| compound | space group | case | method | remark | net spin moment [μB per atom] | experimental value |
|---|---|---|---|---|---|---|
| tetragonal Li3O4Pa | I4/mmm, #139 | - | r2SCAN | - | 0.00 | - |
| Fe2GeO5 | P-1 | - | r²SCAN+U | - | 0.00 | - |
| tetragonal GeIn2Se | I-42d, #122 | - | HSE06 | - | 0.00 | - |
| tetragonal Al8CoFe2Mn | P4/mmm, #123 | superlattice with a 1 + 1 repeat | HSE06 | - | 0.14 | - |
| tetragonal GaNi5Te2 | I4/mmm, #139 | - | r²SCAN+rVV10 | - | 0.00 | - |
| rhombohedral HfK4S8U3 | R-3m, #166 | - | r²SCAN+rVV10 | - | 0.00 | - |
| orthorhombic Ga3LaSr | Cmcm, #63 | - | r2SCAN | - | 0.00 | - |
| tetragonal CoGeLa | P4/nmm, #129 | -2.25% (001) biaxial strain, out-of-plane dimension fixed | r2SCAN | doubtful: it relaxed to a cell whose proportions differ from the given one's by over 8% | 0.34 | - |
| monoclinic Nb4O10TiV3 | C2/c, #15 | - | r²SCAN+U | - | 0.00 | - |
| orthorhombic C2ErFe | Amm2, #38 | - | r2SCAN | 4f moments left out | 0.00 | - |
| ZnGa2SiS6 | Pnc2 | - | r²SCAN+rVV10 | - | 0.00 | - |
| tetragonal MgMn2Pt9 | P4/mmm, #123 | - | r2SCAN | - | 0.00 | - |
| monoclinic N6NpU2 | C2/m, #12 | - | r2SCAN | - | 0.11 | - |
| YSc2Ni | Cmcm | - | r2SCAN | - | 0.28 | - |
| tetragonal LaSTe2 | I41/amd, #141 | - | r²SCAN+rVV10 | - | 0.00 | - |
| Fe5O2F8 | P21/c | - | r²SCAN+U | - | 0.13 | - |
| rhombohedral Br3Cr | - | - | vdW-DF3-opt2 | - | 0.75 | saturation moment per atom = 0.75 μB (layered rhombohedral, magnetization) |
| monoclinic Al2Mn3O8 | C2/m, #12 | - | r²SCAN+U | the magnetic order is undecided | 0.85 | - |
| Ca2MnAs2 | Cmc21 | - | r2SCAN | - | 0.00 | - |
| monoclinic CaCoN3 | C2/m, #12 | - | r2SCAN | - | 0.00 | - |
| Na2ZnFe(PO4)2 | P21/c | - | r²SCAN+U | - | 0.00 | - |
| triclinic Fe4GaZn | P-1, #2 | - | BEEF-vdW | - | 1.50 | - |
| monoclinic LaNiS5Y | P21/c, #14 | - | r²SCAN+rVV10 | - | 0.00 | - |
| rhombohedral Li3Nb5O14 | R3, #146 | - | HSE06 | - | 0.00 | - |